{"formula": "Cs2Pb2I2Cl3Br", "sg": "Amm2", "xc": "HSE", "remark": "without LO-TO splitting", "highest zone-center phonon frequency [cm-1]": 213}
{"formula": "Na6HgSn2", "sg": "C2/m", "xc": "MACE-MPA-0 (machine-learned potential)", "remark": "doubtful: it relaxed to a cell whose proportions differ from the given one's by over 8%; without LO-TO splitting", "highest zone-center phonon frequency [cm-1]": 170}
{"formula": "ZrSn2S3Se3", "sg": "P3m1", "xc": "rVV10", "remark": "without LO-TO splitting", "highest zone-center phonon frequency [cm-1]": 302}
{"formula": "MgTa2O6", "sg": "P42/mnm", "xc": "r²SCAN", "remark": "without LO-TO splitting", "highest zone-center phonon frequency [cm-1]": 891}
{"formula": "Ti4Ga2S", "sg": "C2/m", "xc": "PET-OMat-S (machine-learned potential)", "remark": "without LO-TO splitting", "highest zone-center phonon frequency [cm-1]": 435}
{"formula": "Ru2PtAl3", "sg": "Cmmm", "case": "at 4.5 GPa", "xc": "GGA-PBEsol", "remark": "without LO-TO splitting", "highest zone-center phonon frequency [cm-1]": 364}
{"formula": "Co2NiGe2", "sg": "R3m", "case": "-0.8% uniaxial strain along [11-20]", "xc": "r²SCAN", "remark": "without LO-TO splitting", "highest zone-center phonon frequency [cm-1]": 283}
{"formula": "Ba2CaCu3F14", "sg": "C2/c", "xc": "r²SCAN", "remark": "without LO-TO splitting", "highest zone-center phonon frequency [cm-1]": 549}
{"formula": "W3Cr", "sg": "Cmmm", "xc": "r²SCAN", "remark": "without LO-TO splitting", "highest zone-center phonon frequency [cm-1]": 297}
{"formula": "Cd4BeTe5", "sg": "I-4", "xc": "HSEsol", "remark": "without LO-TO splitting", "highest zone-center phonon frequency [cm-1]": 431}
{"formula": "Ti2Ni3Al", "sg": "P4/mmm", "xc": "HSE", "remark": "without LO-TO splitting", "highest zone-center phonon frequency [cm-1]": 308}
{"formula": "RbNaPH", "sg": "P3m1", "xc": "WC", "remark": "without LO-TO splitting", "highest zone-center phonon frequency [cm-1]": 2107}
{"formula": "HfPt2Zn", "sg": "P4/mmm", "xc": "HSE", "remark": "without LO-TO splitting", "highest zone-center phonon frequency [cm-1]": 189}
{"formula": "U2Mn", "sg": "P6/mmm", "xc": "GGA-PBEsol", "remark": "without LO-TO splitting", "highest zone-center phonon frequency [cm-1]": 212}
{"formula": "LiScTi2O6", "sg": "R3", "xc": "SevenNet-l3i5 (machine-learned potential)", "remark": "without LO-TO splitting", "highest zone-center phonon frequency [cm-1]": 765}
{"formula": "half-Heusler HfRhBi", "xc": "r²SCAN", "remark": "without LO-TO splitting", "highest zone-center phonon frequency [cm-1]": 186}
{"formula": "NbTaC", "sg": "P21/m", "xc": "GGA-PBEsol", "remark": "without LO-TO splitting", "highest zone-center phonon frequency [cm-1]": 672}
{"formula": "BaSrPt2Ga3", "sg": "Cm", "xc": "PET-OMat-S (machine-learned potential)", "remark": "without LO-TO splitting", "highest zone-center phonon frequency [cm-1]": 200}
{"formula": "magnetoplumbite-type BaFe12O19", "xc": "PET-OMat, harmonic, on a structure that the potential relaxed and DFT didn't", "remark": "without LO-TO splitting", "highest zone-center phonon frequency [cm-1]": 696, "measured": "BaFe12O19 (M-type hexaferrite (magnetoplumbite), P63/mmc): highest zone-centre phonon 720 cm⁻¹ (film, Raman scattering)"}
{"formula": "Rb2AlH5", "sg": "P4/mmm", "case": "at the lattice parameters of Cs2AlH5", "xc": "DFT-LDA", "remark": "without LO-TO splitting", "highest zone-center phonon frequency [cm-1]": 1435}
{"formula": "TlGaF4", "sg": "P4/mmm", "xc": "PET-MAD-S 1.6 (machine-learned potential)", "remark": "without LO-TO splitting", "highest zone-center phonon frequency [cm-1]": 561}
{"formula": "CsMg4As3", "sg": "P4/mmm", "xc": "r²SCAN", "remark": "without LO-TO splitting", "highest zone-center phonon frequency [cm-1]": 315}
{"formula": "Lu2Zr2O7", "sg": "C2/m", "xc": "GGA-PBEsol", "remark": "without LO-TO splitting", "highest zone-center phonon frequency [cm-1]": 845}
{"formula": "Co2Ni4AlGe5", "sg": "I4/mmm", "xc": "GGA-PBEsol", "remark": "without LO-TO splitting", "highest zone-center phonon frequency [cm-1]": 297}